Simulation summary

[r²SCAN] KLiPuO3 in P21/m: absolute value of the spin moment μ_S at the Pu site (SOC included) = 3.33 μ_B, net spin magnetisation including spin-orbit coupling = 3.85 μB per formula unit
[r²SCAN] Ca1 Ga6 Sc2 in P6/mmm: enthalpy of formation = -0.56 eV per atom
[r2SCAN + spin-orbit coupling] orthorhombic CZSiS, holes: Seebeck coefficient α for a doping density of 1e+18/cm³ at room temperature = 534 μV/K, Seebeck coefficient α for a doping density of 1e+19/cm³ at room temperature = 338 μV/K, Seebeck coefficient α for a doping density of 1e+20/cm³ at room temperature = 162 μV/K, Seebeck coefficient α for a doping density of 1e+21/cm³ at room temperature = 67 μV/K
[HSE06 + spin-orbit coupling] Hg0.25Zn0.625Cd0.125S/ZnSe on GaAs(001): E_c(ZnSe) - E_c(Hg0.25Zn0.625Cd0.125S) = 0.639 eV, E_v(Hg0.25Zn0.625Cd0.125S) - E_v(ZnSe) = -0.386 eV, theoretical band gap E_g of Hg0.25Zn0.625Cd0.125S = 2.07 eV, theoretical band gap E_g of ZnSe = 2.32 eV
[r2SCAN+U] Ca3 Mn2 O12 Si3 in I41/a: atomic volume = 11.0 Å³ per atom; vs measured: Ca3 Mn2 O12 Si3 (Ia-3d): volume 10.99 Å³/atom (diffraction)
[r²SCAN] MgMn3C in P4mm: EFG tensor eigenvalue V_zz for Mg = 0.04 ×10²¹ V/m², Mg-site field-gradient asymmetry parameter = 0.00, Mg quadrupolar coupling constant C_Q (absolute value) = 0.216 MHz, highest pure quadrupole resonance frequency of magnesium = 0.065 MHz, EFG tensor eigenvalue V_zz for C = -0.99 ×10²¹ V/m², C-site field-gradient asymmetry parameter = 0.00
[HSE] stannite Cu2CdGeTe4, Na-on-Cd substitution, substituted fraction x = 1/4: theoretical largest E_g near the Fermi energy = 0.760 eV, theoretical electronic gap between occupied and empty levels = 0.000 eV
[HSE] O5 Sc2 V1 in Pna21: theoretical electronic band gap = 2.42 eV
[HSE] beta-mercuric sulfide, Hg interstitial (remark: further charges may be stable; From another starting structure this defect rearranged the whole cell, so a lower form exists, its energies are upper limits, and its levels may be wrong): trap level E_t − E_v (+2/+1) = 0.38 eV, trap depth E_c − E_t (+2/+1) = 0.01 eV, trap level E_t − E_v (+1/0) = 0.39 eV, donor ionization energy (+1/0) = 0.00 eV
[r²SCAN] aluminium nitride, complex formed by a Ga-on-Al substitution and a H interstitial defect: trap level E_t − E_v (+1/−1) = 2.60 eV
[r²SCAN] Hf2 Pd9 Y1 in P4/mmm: unscreened free-carrier plasma energy ħω_p = 3.50 eV, minimum Drude plasma frequency over polarization directions = 3.39 eV, lowest plasmon excitation energy = 9.74 eV, percentage of solar radiation absorbed by an opaque slab = 48 %, luminous transmittance T_lum for a 10 nm thin film = 10 %, energy width ΔE of the hyperbolic window = 0.00 eV
[BEEF-vdW] Co1 Ti5 in P4/mmm: lowest zone-center optical phonon frequency (negative if imaginary) = 99.90 cm⁻¹
[HSE] Br1 Cl5 Mn1 Tl2 in I4mm, keeping the Cs2MnCl5Br lattice: highest spin moment of any atom = 3.291 μ_B
[r2SCAN+rVV10] Ce1 Rb2 S6 U2 in C2/m: magnetization M = 0.55 μB per atom
[SevenNet-l3i5 (machine-learned potential)] PbSiGe6 in I-4: transverse elastic wave velocity in the polycrystal = 2.035 km s⁻¹, Debye temperature from elastic constants = 231.3 K
[r2SCAN+rVV10] Cl8 K4 Li1 Rb3 in C2/m: conduction-band effective mass = 0.47 m0
[r2SCAN+rVV10] La1 Na1 S1 Te1 in R-3m: avg. Bader vol. (Na) = 10.5 Å³, avg. Bader vol. (La) = 22.6 Å³, avg. Bader vol. (Te) = 55.8 Å³, avg. Bader vol. (S) = 31.2 Å³
[CHGNet 0.3.0+D3(BJ) (machine-learned potential)] aluminum trichloride in R-3, pressure: 6 GPa: lowest zone-center optical phonon frequency (negative if imaginary) = 119.1 cm⁻¹
[HSE] K2 O8 P2 Rb1 Tb1 in P-3m1 (remark: 4f levels left out): theoretical electronic band gap = 6.69 eV
[r2SCAN+rVV10] Ba2 La4 N2 Sb3 in I4/mmm: Fermi-level density of states = 0.28 per eV per atom
[r²SCAN] Ba1 Lu2 O5 Pd1 in P4/mbm: conduction-band effective mass = 1.90 m0
[r²SCAN] C1 Zn1 Zr3 in Cmcm: second-order elastic constant C44 = 81.4 GPa, second-order elastic constant C55 = 78.3 GPa, second-order elastic constant C66 = 76.5 GPa
[r²SCAN] Cu1 Ga1 Ir1 Mg1 in I-4m2: atomic volume = 14.0 Å³ per atom
[r2SCAN+rVV10 shifted to the HSE06 gap] As4 Ge1 K2 Mg3 in C222: n (E ∥ a, λ = 589 nm) = 2.84, refractive index n along [010] at λ = 589 nm = 2.59, refractive index n in the crystallographic c direction at λ = 589 nm = 2.82